crystal; symmetry; case; functional; remark; result; expt.
TlCeMo₂O₈; P-3m1; -; r2SCAN+U; -; "calculated E_g^dir 1.41 eV; calculated SOC-corrected band gap 1.33 eV"; -
C2H4Ba2F2O6S2; P21/c; -; DFT-HSE06; -; "calculated E_g^dir 7.91 eV; calculated SOC-corrected band gap 7.83 eV"; -
BaDy₂NiO₅; Immm; -; DFT-HSE06; 4f levels left out; calculated E_g^dir 3.85 eV; -
Na₂S₄O₆·2H₂O; C2; -; DFT-HSE06; -; calculated E_g^dir 4.82 eV; -
cadmium tetraphosphide; P2₁/c; -; DFT-r2SCAN; -; calculated E_g^dir 0.80 eV; band gap 0.91 eV
Rb₂Hg₂ThI₆; C2/m; -; r2SCAN+rVV10; -; "calculated E_g^dir 2.74 eV; calculated SOC-corrected band gap 2.60 eV"; -
C₂₂H₁₉CuN₃O₅S; P1; -; DFT-HSE06; -; calculated E_g^dir 3.27 eV; -
InI; Cmcm; on the r2SCAN+rVV10 structure; HISS; -; calculated E_g^dir 1.75 eV; -
K₂LiAlP₂; Ibam; -; HSE06+D3; -; "calculated E_g^dir 3.17 eV; density 2.27 g/cm^3; formation energy with respect to competing phases -84 meV/atom"; -
Na₃Li₂Cu₃Ti₄O₁₂; C2/m; -; r2SCANh; -; "calculated E_g^dir 2.43 eV; density 4.27 g/cm^3; formation energy with respect to competing phases 5 meV/atom"; -
Nb3SBr3Cl4; P3m1; -; r2SCAN+rVV10; -; calculated E_g^dir 0.95 eV; -
rocksalt scandium mononitride; Fm-3m; -; DFT-HSE06; -; calculated E_g^dir 2.01 eV; smallest direct gap 2.1 eV (rock-salt)